{"compound": "L10 PtZn", "method": "DFT-PBE", "bulk modulus [GPa]": 175}
{"compound": "tetragonal Ni₂CuZn intermetallic", "space_group": "I4̄m2, No. 119", "method": "DFT-r2SCAN", "bulk modulus [GPa]": 181}
{"compound": "LaMgNi", "space_group": "Pnma", "method": "DFT-PBE", "bulk modulus [GPa]": 52}
{"compound": "Na2O", "space_group": "Fm-3m", "system": "at 5 GPa", "method": "PET-OMAD-S (machine-learned potential)", "bulk modulus [GPa]": 68, "expt.": "Na2O (Fm-3m) at ambient pressure: bulk modulus 55.6 GPa (synchrotron powder X-ray diffraction in a diamond anvil cell)"}